Simulation summary

| Formula | Space group | System | Method | Remark | Result | experimental value |
|---|---|---|---|---|---|---|
| Hf₅TaC₄ | C2/m, No. 12 | (100) surface plane | r2SCAN | - | surface energy σ 1.68 J/m^2 | - |
| silver aluminium sulfide | R3m, No. 160 | - | HSE06+BSE | - | R(589 nm) 23.89 %; refractive index at 589 nm 2.912 | AgAlS2 (chalcopyrite, I-42d): refractive index = 2.3 |
| LiPN₂ | P4₃2₁2, No. 96 | - | HSE06 | - | calculated band gap 5.84 eV | - |
| pyrochlore Lu₂V₂O₇ | - | at 3 GPa | HSE06 | - | magnetic moment per atom 0.18 μB per atom | Lu2V2O7 (Fd-3m): net moment = 0.176 μB/atom (at 5 K, by magnetisation measurements, on a polycrystal) |
| Ba₂ZnGa₂ | Immm, No. 71 | - | r2SCAN | - | interband part of Im ε(ω) at a photon energy of 3 eV 13; interband part of Im ε(ω) at a photon energy of 5 eV 6.3 | - |
| CuIn₂S₃Cl | R3̄m, No. 166 | - | r2SCAN | - | occupation n_3d per Cu atom 9.7; occupied Cu 3d band center relative to the valence band maximum -1.29 eV; occupation n_5s per In atom 0.9; occupied In 5s band center relative to the valence band maximum -6.36 eV; occupation n_5p per In atom 1.5; occupation n_3p per S atom 4.7 | - |
| LuPt2Si2 | I4/mmm | - | r2SCAN | - | C_abs/V of a small sphere in water (400–700 nm) 21 μm²/μm³; C_abs/V of a small sphere in water (700–1350 nm) 5.8 μm²/μm³ | - |
| Ga₄SnSb₂Te | I4̄2m, No. 121 | Se(Te), 1 in 4 | PBEsol | - | substitution energy -0.27 eV | - |
| K₃AgAl₄O₈ | P2₁/c, No. 14 | - | r2SCAN+rVV10 | - | mass density 3.52 g/cm^3; formation energy with respect to competing phases 29 meV per atom; cohesive energy (E_coh) 5.40 eV atom⁻¹ | - |
| BiIn₂Te₃ | P3̄m1, No. 164 | - | r2SCAN+rVV10 | - | calculated band gap 0.00 eV | - |
| FeCo₅ | P3̄m1, No. 164 | (101̄0) surface plane, 10.2 Å film | HSE06 | doubtful: it includes the strain energy of another functional's geometry | surface energy σ 3.16 J/m^2 | - |
| Sr₆CaHf(BO₃)₆ | R3̄, No. 148 | self-trapped hole | r2SCAN | - | E_trap 1.06 eV; E_t − E_v 2.54 eV; energy cost of the lattice distortion 1.48 eV | - |
| Tl(NO₃)₃·3H₂O | R3̄, No. 148 | - | r2SCAN+rVV10 | - | occupation n_1s per H atom 0.4; occupied H 1s band center relative to the valence band maximum -6.91 eV; occupation n_2p per O atom 4.6; occupied O 2p band center relative to the valence band maximum -3.28 eV | - |
| cesium strontium chloride | Pnma, No. 62 | - | r2SCAN+rVV10 | - | mass density 3.13 g/cm^3; formation energy with respect to competing phases 18 meV per atom; cohesive energy (E_coh) 4.03 eV atom⁻¹ | - |
| Cu5SnPb | P4/mmm | - | r2SCAN | - | volume per atom 16.1 Å³/atom | - |
| RbNaLi₆Si₂O₈ | C2/m, No. 12 | electrons | HSE06 + SOC | - | peak τ-scaled power factor σS²/τ at 300 K 3.0 ×10¹⁰ W/(m K² s); peak τ-scaled power factor σS²/τ at 600 K 8.3 ×10¹⁰ W/(m K² s); peak τ-scaled power factor σS²/τ at 900 K 15 ×10¹⁰ W/(m K² s) | - |
| rhombohedral Bi₂GeTe₄(0001) on an enargite-type Cu₃PSe₄(010) substrate | - | - | r2SCAN+rVV10 | - | work of separation 0.29 J/m^2; smallest cross-interface atomic separation 3.52 Å; dipole potential step across the interface -0.01 eV | - |
| Na3Cd2PaS6 | C2/m | - | r2SCAN | - | occupied S 3p band center relative to the valence band maximum -1.66 eV | - |
| Ta6RhAu | Pm-3 | - | r2SCAN | - | V_zz at the Ta nucleus 13.9 ×10²¹ V/m²; η_Q(Ta) 0.87; magnitude of the Ta quadrupole coupling constant 1066 MHz; highest Ta NQR frequency 210 MHz; V_zz at the Rh nucleus 0.00 ×10²¹ V/m²; V_zz at the Au nucleus 0.00 ×10²¹ V/m² | - |
| Rb₅LiO₂Te | P4/mmm, No. 123 | V(O) | r2SCAN+rVV10 with HSE06 band edges | further charges may be stable | ZPL position for hole capture by a center of charge 0 1.35 eV; Franck–Condon shift for hole capture at charge 0 0.34 eV; avg. phonon energy (h⁺ capture at q = 0) 27 meV; Huang–Rhys factor S (lower bound, hole capture, q = 0) 12.3; classical activation energy for non-radiative capture of a hole by the defect with charge 0 0.76 eV; emission maximum assuming radiative hole capture by a center of charge 0 1.01 eV | - |
| SrPbHgO₂Cl₂ | Cm, No. 8 | - | r2SCAN | - | r2SCAN-calculated gap in the absence of spin-orbit effects 3.24 eV | - |
| Ti₅Al₂C₃ MAX phase | - | +1% uniaxial strain along [11-20] | PBEsol | - | electronic density of states near the Fermi level (within about 0.2 eV) 0.335 states/eV per atom; total energy per atom referenced to zero strain 1.256 meV per atom; longitudinal stress in uniaxial tension (+) or compression (−) 3.122 GPa | - |
| BaAlSn | P63/mmc | - | r2SCAN | - | ρλ figure of merit along the worst transport axis 40.3 ×10⁻¹⁶ Ω m² | - |
| Sn₂SiSe₄ | P2₁/c, No. 14 | - | r2SCAN+rVV10 | - | average Sn Bader charge 0.95 e; average Si Bader charge 2.22 e; average Se Bader charge -1.03 e | - |
| Hf₂Mn₃Al | P6₃/mmc, No. 194 | - | r2SCAN | - | ρλ figure of merit along the worst transport axis 28.3 ×10⁻¹⁶ Ω m² | - |
| BaGaAlSe₄ | P4/nbm, No. 125 | electrons | r2SCAN + SOC | - | peak τ-scaled power factor σS²/τ at 900 K 20 ×10¹⁰ W/(m K² s) | - |
| ZnAlSn2As4 | I-42m | - | r2SCAN+rVV10 | - | ΔE_f -0.21 eV atom⁻¹ | - |
| CsK2PdF6 | P21/c | - | r2SCAN | - | paramagnetic Curie–Weiss temperature 0.12 K | - |
| LaPt4Sn | F-43m | - | r2SCAN | - | ΔE_f -0.79 eV atom⁻¹ | - |
| 3R-indium monoselenide | - | +1.5% uniaxial strain along [1-100] | r2SCAN+D3(BJ) | - | unit-cell parameter a 4.064 Å; lattice parameter c 25.20 Å; mass density 5.407 g/cm^3; average nearest-neighbor distance 2.647 Å; shortest In nearest-neighbour distance 2.647 Å; maximum first-shell In–neighbour separation r_max 2.788 Å | unstrained InSe (rhombohedral, R3m): a = 4 Å (X-ray diffraction), density = 5.59 g/cm³ |
| Co₉₀B₁₀ amorphous alloy | - | - | r2SCAN | a learned potential made the glass | ρ 8.666 g/cm^3; ⟨CN⟩ 12.38; average bond length 2.453 Å; energy of formation ΔE_f 0.081 eV atom⁻¹ | - |
| Mg₂FeNb₂O₈ | C2/c, No. 15 | - | r2SCAN+U | - | effective mass of electrons 3.40 m₀ | - |